{"compound": "Ca2PI", "space_group": "R-3m", "system": "-2.4% biaxial strain in the (11-20) plane, other dimensions held", "method": "mBJ", "computed minimum direct band gap [eV]": 2.284}
{"compound": "zinc-blende CdTe", "method": "PBE", "computed minimum direct band gap [eV]": 0.576, "experiment": "band gap = 1.5 eV (sphalerite, at Γ)"}
{"compound": "CuAu-ordered GaAlN2", "space_group": "P-4m2", "method": "PBE+D3(BJ)", "computed minimum direct band gap [eV]": 2.830}
{"compound": "zinc-blende SZn", "method": "PBEsol", "computed minimum direct band gap [eV]": 2.095, "experiment": "band gap = 3.8 eV (cubic, single crystal)"}
{"compound": "A-type Lu2O3", "space_group": "P-3m1", "system": "(0001) surface, 5.8 Å film", "method": "PBEsol", "computed minimum direct band gap [eV]": 3.530, "experiment": "bulk Lu2O3 (Ia-3): band gap = 5.5 eV"}
{"compound": "AlB3N4", "space_group": "Pmm2", "system": "at 1.5 GPa", "method": "GFN1-xTB (tight binding)", "remark": "doubtful: it relaxed to a cell whose proportions differ from the given one's by over 8%", "computed minimum direct band gap [eV]": 1.280}
{"compound": "hexagonal GaTe", "space_group": "P6_3/mmc, hexagonal", "method": "PBE+D3(BJ)", "remark": "doubtful: the gap is so narrow that the bands may be crossed or inverted", "computed minimum direct band gap [eV]": 0.567, "experiment": "GaTe (P63/mmc): smallest direct gap = 1.45 eV (film, optical transmission)"}
{"compound": "Bi2In3N6Sc", "space_group": "C2, monoclinic", "system": "keeping the Y2ScIn3N6 lattice", "method": "HSE06", "computed minimum direct band gap [eV]": 1.108}
{"compound": "B2PSb", "space_group": "R3m, rhombohedral", "system": "-3% uniaxial deformation along [0001]", "method": "PBE0@PBE", "computed minimum direct band gap [eV]": 2.861}
{"compound": "HfO8Sn3", "space_group": "Pmmm, orthorhombic", "system": "+4.5% biaxial (010) strain at constant perpendicular cell length", "method": "HSE06@PBE", "computed minimum direct band gap [eV]": 2.408}
{"compound": "GaAl2N3", "space_group": "I4/mmm", "method": "PBE0@PBE", "computed minimum direct band gap [eV]": 5.551, "experiment": "GaAl2N3 (alloy, P63mc): band gap = 4.87 eV (film, optical transmittance and reflectance)"}
{"compound": "2H-SnS2", "space_group": "P-3m1", "system": "+1% biaxial strain in the (0001) plane", "method": "HSEsol", "computed minimum direct band gap [eV]": 2.306, "experiment": "unstrained SnS2 (CdI2 type, P-3m1): smallest direct gap = 2.88 eV (single crystal, forbidden direct transitions, optical absorption)"}